| crystal | space group | case | method | remark | result | experiment |
|---|---|---|---|---|---|---|
| C<sub>26</sub>H<sub>32</sub>N<sub>4</sub>O<sub>8</sub>Zn | P-1, #2 | - | r2SCAN+rVV10 | - | hull distance 139 meV atom⁻¹; cohesive energy of the solid 4.83 eV per atom; mass density 1.61 g/cm^3 | - |
| MgCr2O6 | C2/m | - | r2SCAN+U | - | hole effective mass along b 1.5 m_0; effective hole mass parallel to a 8.1 m_0 | - |
| In2GaAlP3Sb | Cm | +2% biaxial strain in (001), no Poisson relaxation | PET-OMAD-S (machine-learned potential) | - | lowest q = 0 optical phonon frequency ν<sub>opt</sub> (minus sign if imaginary) 57.91 1/cm | - |
| As<sub>3</sub>Co<sub>8</sub>O<sub>16</sub> | C2/m, #12 | - | r2SCAN+U | - | elastic constant C<sub>46</sub> -8.9 GPa | - |
| Ca<sub>2</sub>GdO<sub>6</sub>Ru | Pc, #7 | 99Ru Mössbauer parameters | DFT-r2SCAN | - | δ<sub>IS</sub> (Ru, rel. to Ru metal) 0.07 mm/s; Ru quadrupole interaction eQV_zz -0.18 mm/s; zz component of the Ru electric-field-gradient tensor in its principal axis system -2.38 ×10²¹ V/m²; asymmetry parameter of the electric field gradient at Ru 0.52 | - |
| hexagonal WC(11-20) contact on monoclinic ScTaO<sub>4</sub>(010) | - | - | r2SCAN+rVV10 with HSE06 band edges | this method failed a lab check: a barrier's change between two metals on one substrate | barrier height Φ<sub>Bn</sub> 1.27 eV; barrier height Φ<sub>Bp</sub> 4.52 eV | - |
| Fr<sub>2</sub>I<sub>6</sub>InO<sub>18</sub> | R-3, #148 | - | DFT-r2SCAN | - | DOS at the Fermi level (SOC included) 0.41 per eV per atom | - |
| Cl<sub>2</sub>Cu<sub>2</sub>I<sub>2</sub>Zn | Cmm2, #35 | - | GFN1-xTB (tight binding) | - | aggregate compressional wave velocity V<sub>P</sub> 3.289 km s⁻¹; transverse wave speed c<sub>T</sub> in a polycrystalline solid 1.660 km s⁻¹; Debye characteristic temperature from elastic data 182.8 K | - |
| CrSnIrO6 | P42nm | - | r2SCAN+U shifted to the HSE06 gap | - | static refractive index n(0) 2.93; optical permittivity ε<sub>opt</sub> 8.60; RI at 589 nm 3.12; double refraction at long wavelengths 0.023; birefringence at 589 nm 0.563; E<sub>onset</sub> (direct absorption, α = 1/μm) 1.17 eV | - |
| Pb<sub>5</sub>Zr<sub>4</sub>TiO<sub>15</sub> (PZT 80/20) | Cm, #8 | - | DFT-HSE06 | - | calculated band-gap energy 3.99 eV | - |
| CrP<sub>2</sub>RbS<sub>4</sub>Se<sub>3</sub> | C2, #5 | - | r2SCAN+rVV10 shifted to the HSE06 gap | - | refractive index along the c axis at 589 nm 2.32; refractive index at 589 nm for light polarized along b 2.61; n(589 nm) for E ⊥ bc 2.62 | - |
| Y3NbO7 | C2221 | Ca on Y's site | r2SCAN, against HSE06's band edges | - | position of the defect's donor level below E<sub>CBM</sub> 3.45 eV; acceptor charge transition level referenced to the VBM 0.97 eV; deepest defect transition level, from the nearer of the VBM and CBM 0.97 eV | - |
| Cl<sub>6</sub>CuPbRb | C2, #5 | - | r2SCAN+rVV10 | - | hull distance 108 meV atom⁻¹; cohesive energy of the solid 2.99 eV per atom; mass density 3.50 g/cm^3; ΔE<sub>f</sub> with SOC -1.191 eV per atom | - |
| LaBiCu2O2S2 | P4mm | O vacancy | r2SCAN with HSE06 band edges | further charges may be stable | transition level (2+/0) above E<sub>v</sub> 0.85 eV; transition level (2+/0) below E<sub>c</sub> 0.57 eV | - |
| PtTe<sub>2</sub> (platinum ditelluride) | P-3m1, #164 | double counting: fixed, bands: pbesol, kelvin: 600 | PBEsol+DMFT at 600 K with a fixed double counting, paramagnetic | - | energy gap from paramagnetic DMFT 0.0 eV; correlation-induced mass enhancement calculated with DMFT 1.02; DMFT-calculated electronic heat capacity coefficient per f.u. 3.2 mJ/(mol K²); long-time local moment from DMFT 0.04 μ_B; instantaneous on-site magnetic moment m<sub>inst</sub> (DMFT) 0.932 μ_B | PtTe2 (1T monolayer, P-3m1): band gap 0.51 eV (monolayer, film, scanning tunneling spectroscopy) |
| Al<sub>3</sub>Sb<sub>3</sub>Si<sub>4</sub> | Pm, #6 | nonmagnetic calculation | r2SCAN+rVV10 | - | mean atomic volume 25.6 Å3/atom | - |
| Y<sub>2</sub>Mo<sub>3</sub>O<sub>12</sub> (yttrium molybdate) | Pba2, #32 | Co substituting for Mo, crystallographic site 4c, frac. coords. [0.2, 0.51, 0.09] | r2SCAN with HSE06 band edges | further charges may be stable | donor level (+/0) above E<sub>v</sub> 1.33 eV; donor level (+/0) below E<sub>c</sub> 3.70 eV; acceptor level (0/-) above E<sub>v</sub> 2.11 eV; acceptor level (0/-) below E<sub>c</sub> 2.93 eV; double acceptor level (-/2-) above E<sub>v</sub> 3.07 eV; double acceptor level (-/2-) below E<sub>c</sub> 1.96 eV | - |
| fct CoPt | - | Pd substituting for Pt, 1 of 16 replaced | DFT-r2SCAN | - | density of states within about 0.4 eV of the Fermi energy 0.841 states/eV per atom; spin polarization ratio near the Fermi energy -64.32 %; net spin magnetization integrated over the cell 38.45 μ_B; largest atomic spin magnetic moment 2.122 μ_B | - |
| quartz-type gallium orthoarsenate | - | Si substituting for As | r2SCAN with HSE06 band edges | further charges may be stable | emission FWHM at 300 K for electron capture in charge state 0 0.70 eV | - |
| AsNdORu | P4/nmm, #129 | - | r2SCAN with spin–orbit coupling | The undoped crystal's own electrons and holes change the coefficient by 10 μV/K or more up to 10²¹ per cm³ at 300 K, up to 10²¹ at 600 K and up to 10²¹ at 900 K, and the second set's often at heavier doping and lower temperature too. Those values hang on the overlap, and on giving electrons and holes the same relaxation time. r2SCAN can close a real gap. In the DFT code and without spin-orbit coupling, HSE06 gives these bands no gap | S (undoped, 300 K) 3 μV/K; S (undoped, 600 K) 4 μV/K; S (undoped, 900 K) 5 μV/K | - |
| SnGeTe2 | R3m | - | r2SCAN+rVV10 | - | DOS at the Fermi level (SOC included) 0.014 per eV per atom | - |
| zinc-blende silicon carbide | - | Li substituting for Si | DFT-HSE06 | - | emission FWHM at 300 K for hole capture in charge state -1 0.40 eV | - |
| GaO<sub>6</sub>TiV | P4<sub>2</sub>nm, #102 | - | DFT-r2SCAN | - | in-plane (ab) electron effective mass 4.3 m_0; electron effective mass along [001] 1.6 m_0 | - |
| Mo<sub>8</sub>Nb<sub>2</sub>Ta | C2/m, #12 | -1% equibiaxial strain in (001) | HISS+SOC | - | density of states within about 0.4 eV of the Fermi energy 0.374 states/eV per atom | - |
| Au<sub>3</sub>Ba<sub>3</sub>Pt<sub>2</sub> | Cmcm, #63 | - | DFT-r2SCAN | - | mean interband ε″ (800–2500 nm) 20 | - |
| NaCoAsO4 | R-3 | - | r2SCAN+U | - | CBM effective mass 0.45 m_0 | - |
| CrSbSe<sub>3</sub> (chromium antimony triselenide) | Pnma, #62 | evaluated at temperature T = 300 K | r2SCAN+rVV10 | - | median phonon group velocity (heat-carrying modes, κ<sub>max</sub> direction) 1.4 km s⁻¹; κ-weighted median phonon lifetime for transport along the most conductive direction 9.3 ps | - |
| YScGe2O7 | C2 | electrons | r2SCAN with spin–orbit coupling | - | Seebeck coefficient S at T = 300 K and doping concentration 1e+18 cm⁻³ -402 μV/K; Seebeck coefficient S at T = 300 K and doping concentration 1e+19 cm⁻³ -211 μV/K; Seebeck coefficient S at T = 300 K and doping concentration 1e+20 cm⁻³ -68 μV/K | - |
| BCoO<sub>3</sub> | Ama2, #40 | - | DFT-r2SCAN | - | maximum on-site magnetic moment 1.67 μ_B; magnetization 0.00 T; energy of the lowest non-ferromagnetic order relative to the ferromagnetic state -61 meV per magnetic atom | - |
| Lu<sub>3</sub>Pd<sub>5</sub> | Cmcm, #63 | - | DFT-r2SCAN | - | ρλ product along the least favorable axis 30.5 ×10⁻¹⁶ Ω m² | - |
| AsGa<sub>2</sub>Pt<sub>8</sub> | P4/mmm, #123 | - | DFT-r2SCAN | - | interband imaginary permittivity ε″ at 3 eV 15; interband imaginary permittivity ε″ at 5 eV 6.8 | - |
| I-42d ZnSnAs2(110) on I-42d CuGaTe2(110) | - | - | DFT-HSE06 | not checked against measurements | barrier height for holes going from the film to the substrate -0.18 eV; barrier height for electrons going from the substrate to the film -0.73 eV | - |